According to r²SCAN+rVV10, orthorhombic AgCsRbSb (Ama2, orthorhombic) has a volume per atom of 39.0 A^3/atom. At the optPBE-vdW level, cubic PbSnW6 (Pm-3, cubic) (m/n superlattice, m = 1, n = 1) shows a volume per atom of 17.4 A^3/atom. At the revPBE level, C14 TiCr2 (P63/mmc) shows a volume per atom of 13.7 A^3/atom. Measurements on it find a volume of 14.05 Å³/atom (diffraction). According to DFT-r2SCAN, rhombohedral Ba3Ge2O9Si (R-3m, rhombohedral) has a volume per atom of 12.8 A^3/atom. At the PET-OMAD-S (machine-learned potential) level, orthorhombic GaN3Sc2 (Immm, orthorhombic) shows a volume per atom of 10.6 A^3/atom. At the DFT-PBEsol level, Fe3Al (Fm-3m) (-2.4% uniaxial strain along [111]) shows a volume per atom of 11.2 A^3/atom. At the DFT-PBEsol level, monoclinic Al2Ga2P3Sb (C2, monoclinic) (at a pressure of 6 GPa) shows a volume per atom of 20.7 A^3/atom. At the r²SCAN+rVV10 level, Pb2U3Se8 (C2/m) shows a volume per atom of 32.0 A^3/atom. According to DFT-r2SCAN, monoclinic In5Sn (C2/m, monoclinic) has a volume per atom of 27.0 A^3/atom. At the DFT-r2SCAN level, tetragonal Br2Cl4Rb2Ti (I4/mmm, tetragonal) shows a volume per atom of 29.6 A^3/atom. At the DFT-HSE06 level, monoclinic I5LiSn2 (C2, monoclinic) shows a volume per atom of 41.0 A^3/atom. According to r²SCAN+rVV10, monoclinic Se6Ti2V (C2/m, monoclinic) has a volume per atom of 22.1 A^3/atom. At the r²SCAN+U+rVV10 level, trigonal Cl8CsCu2Ni (P-3, trigonal) shows a volume per atom of 24.0 A^3/atom. At the DFT-PBEsol level, orthorhombic LaO2ScSe (Cmcm, orthorhombic) (ε_[100] = +2.4%, uniaxial) shows a volume per atom of 17.7 A^3/atom. At the DFT-HSE06 level, tetragonal BPd (I4/mmm, tetragonal) shows a volume per atom of 13.3 A^3/atom. According to DFT-r2SCAN, hexagonal Ni3Sc (P63/mmc, hexagonal) has a volume per atom of 12.6 A^3/atom.